Simulation summary

formula; space group; theory; r2SCAN band gap before spin-orbit correction [eV]; lab value
Cu₂O; I4₁/amd; r2SCAN; 0.36; Cu2O (Pn-3m): band gap 2.2 eV (direct)
C₂H₂₄Co₂N₂₂O₈; P-1; r2SCAN; 2.22; -
K₄CdAsP; R3m; r2SCAN; 1.10; -
crocoite (PbCrO₄); -; r2SCAN; 2.06; band gap 2.3 eV (monazite, monoclinic P21/n, optical absorption)